Calculated properties

sodium trifluorozincate (Im-3)
functional: r²SCAN
average volume per atom: 11.9 Å3/atom
experiment: NaZnF3 (Pnma): volume = 11.72 Å³/atom (293 K, diffraction)

PbTl4Te3 (I4/mcm)
functional: r²SCAN+rVV10
E_form: -0.39 eV/atom